DFT results

We ran r²SCAN on pyrochlore Sm2Zr2O7 and found that its highest phonon frequency is 774 cm-1, its mean phonon frequency is 320 cm-1, its Debye temperature of the mean phonon frequency is 614 K, its widest phonon gap is 85 cm-1, its zero point energy is 59.6 meV/atom and its isochoric specific heat at 298 K is 0.368 J/(g K). Experiment gives it a Debye temperature of 513.3 K (from elastic constants, ultrasonic pulse-echo).